Within r2SCAN+rVV10, C10H13O11Pr (space group P-1, No. 2) (remark: 4f levels left out) is found to have an energy above hull of 122 meV/atom and a density of 2.28 g/cm³.

CeK3Te8Y3 (space group R-3m, No. 166) was studied in r2SCAN+rVV10, where its energy above hull equals 52 meV/atom, its cohesive energy equals 4.26 eV/atom, its density equals 4.61 g/cm³ and its formation energy with spin-orbit coupling equals -1.581 eV/atom.

Br8RbTl3 (space group C2/m, No. 12) was studied in r2SCAN+rVV10, where its energy above hull equals 36 meV/atom, its cohesive energy equals 2.51 eV/atom, its density equals 4.86 g/cm³ and its formation energy with spin-orbit coupling equals -0.842 eV/atom.

AsPS3 (space group Ima2, No. 46) was studied in r2SCAN+rVV10, where its energy above hull equals 103 meV/atom, its cohesive energy equals 3.29 eV/atom and its density equals 2.47 g/cm³.

Within r2SCAN+rVV10, HgPdSe2 (space group C2/m, No. 12) is found to have an energy above hull of 35 meV/atom, a cohesive energy of 2.96 eV/atom, a density of 8.32 g/cm³ and a formation energy with spin-orbit coupling of -0.312 eV/atom.

Within r2SCAN meta-GGA, La2O6RhYb (space group P21/c, No. 14) is found to have an energy above hull of 10 meV/atom, a cohesive energy of 6.21 eV/atom, a density of 7.97 g/cm³ and a formation energy with spin-orbit coupling of -2.987 eV/atom.

Br6GaIn2Y (space group R3, No. 146) was studied in r2SCAN+rVV10, where its energy above hull equals 79 meV/atom, its cohesive energy equals 3.37 eV/atom and its density equals 4.21 g/cm³.

Within r2SCAN meta-GGA, Cs3K2PuF9 (space group P-3m1) is found to have an energy above hull of 37 meV/atom, a cohesive energy of 4.26 eV/atom, a density of 4.30 g/cm³ and a formation energy with spin-orbit coupling of -3.284 eV/atom.

Within r2SCAN meta-GGA, Na4PuS8Tb3 (space group R-3m, No. 166) is found to have an energy above hull of 1 meV/atom, a density of 4.81 g/cm³ and a net moment without 4f moments of 0.00 μB per formula unit.

Within r2SCAN+rVV10, HfSe6Zr2 (space group P-31m, No. 162) is found to have an energy above hull of 0.0 meV/atom, a cohesive energy of 5.43 eV/atom, a density of 6.04 g/cm³ and a formation energy with spin-orbit coupling of -1.560 eV/atom.

C9H7BrO2 (space group P1, No. 1) was studied in r2SCAN+rVV10, where its energy above hull equals 306 meV/atom, its cohesive energy equals 5.01 eV/atom and its density equals 2.00 g/cm³.

Within r2SCAN+rVV10, CsO4RuTl (space group I-4, No. 82) is found to have an energy above hull of 177 meV/atom, a cohesive energy of 4.13 eV/atom, a density of 4.31 g/cm³ and a formation energy with spin-orbit coupling of -1.076 eV/atom.

Within r2SCAN+U, Ag3Li2O6Pu (space group C2/m, No. 12) is found to have an energy above hull of 34 meV/atom and a density of 7.30 g/cm³.

Within r2SCAN+rVV10, CrGeSe3 (space group R-3, No. 148) is found to have an energy above hull of 0.0 meV/atom, a cohesive energy of 3.76 eV/atom and a density of 5.34 g/cm³.

Within r2SCAN+rVV10, ClInPbS2 (space group P21/m, No. 11) is found to have an energy above hull of 99 meV/atom, a cohesive energy of 3.52 eV/atom, a density of 5.22 g/cm³ and a formation energy with spin-orbit coupling of -0.834 eV/atom.

Cu6GeMoS8 (space group P63mc, No. 186) was studied in r2SCAN meta-GGA, where its energy above hull equals 0.0 meV/atom, its cohesive energy equals 4.03 eV/atom and its density equals 4.45 g/cm³.

C14H14ClN3O2 (space group P21, No. 4) was studied in r2SCAN+rVV10, where its energy above hull equals 278 meV/atom, its cohesive energy equals 4.89 eV/atom and its density equals 1.49 g/cm³.

Within r2SCAN meta-GGA, Ce6PbRu2 (space group C2/m, No. 12) (remark: One compound that might be among its lowest competing phases, Ce5RuPb2 (from Alexandria, space group Pbam, with 16 atoms in its primitive cell), went uncalculated, so the energy above the hull may be too low) is found to have an energy above hull of 13 meV/atom.

Ac2NpO6 (space group Pnnm, No. 58) was studied in r2SCAN meta-GGA, where its energy above hull equals 0.0 meV/atom, its cohesive energy equals 6.62 eV/atom, its density equals 7.22 g/cm³ and its formation energy with spin-orbit coupling equals -3.488 eV/atom.

Within r2SCAN+U+rVV10, AgNiCl4 (space group P2/m) is found to have an energy above hull of 33 meV/atom and a density of 3.95 g/cm³.

Rb3I2Br (space group P-3m1) was studied in r2SCAN+rVV10, where its energy above hull equals 5 meV/atom, its cohesive energy equals 2.94 eV/atom, its density equals 3.58 g/cm³ and its formation energy with spin-orbit coupling equals -1.787 eV/atom.

Within r2SCAN meta-GGA, Ag5BiO4 (space group P21/c, No. 14) is found to have an energy above hull of 0.0 meV/atom, a cohesive energy of 3.25 eV/atom, a density of 8.19 g/cm³ and a formation energy with spin-orbit coupling of -0.403 eV/atom.

C21H14O2S (space group P21, No. 4) was studied in r2SCAN+rVV10, where its energy above hull equals 199 meV/atom, its cohesive energy equals 5.41 eV/atom and its density equals 1.44 g/cm³.

CsKPo (space group P4/nmm, No. 129) was studied in r2SCAN+rVV10, where its energy above hull equals 22 meV/atom, its cohesive energy equals 2.50 eV/atom, its density equals 4.30 g/cm³ and its formation energy with spin-orbit coupling equals -1.050 eV/atom.

Within r2SCAN+rVV10, Ag2CdSnSeS3 (space group Cm) is found to have an energy above hull of 23 meV/atom, a cohesive energy of 3.30 eV/atom, a density of 5.18 g/cm³ and a formation energy with spin-orbit coupling of -0.417 eV/atom.

Within r2SCAN meta-GGA, Ba2HO10Ru3 (space group P212121, No. 19) is found to have an energy above hull of 0.0 meV/atom, a cohesive energy of 5.08 eV/atom and a density of 5.72 g/cm³.

K2O2S2U (space group C2/m, No. 12) was studied in r2SCAN meta-GGA, where its energy above hull equals 0.0 meV/atom, its cohesive energy equals 4.99 eV/atom, its density equals 4.24 g/cm³ and its formation energy with spin-orbit coupling equals -2.328 eV/atom.

HSb (space group C2/m, No. 12) was studied in r2SCAN+rVV10, where its energy above hull equals 72 meV/atom, its cohesive energy equals 2.50 eV/atom, its density equals 3.80 g/cm³ and its formation energy with spin-orbit coupling equals 0.071 eV/atom.

Within r2SCAN+rVV10, rock-salt PbTe (space group Fm-3m, No. 225) is found to have an energy above hull of 0.0 meV/atom, a cohesive energy of 3.29 eV/atom, a density of 8.13 g/cm³ and a formation energy with spin-orbit coupling of -0.394 eV/atom. As measured, it has a cohesive energy of 465 kJ/mol (heats of formation), a density of 8.16 g/cm³ (altaite, 293 K) and a formation enthalpy of -68.6 kJ/mol (altaite, 298.15 K).

Fe2Na14O9 (space group P-1, No. 2) was studied in r2SCAN+U, where its energy above hull equals 45 meV/atom and its density equals 2.75 g/cm³.

Within r2SCAN meta-GGA, Li2PRb (space group Pmmn, No. 59) is found to have an energy above hull of 0.0 meV/atom, a cohesive energy of 2.47 eV/atom and a density of 2.32 g/cm³.

Within r2SCAN+rVV10, NdPmBr3 (space group C2/m) (remark: 4f levels left out) is found to have an energy above hull of 0.0 meV/atom and a density of 5.55 g/cm³.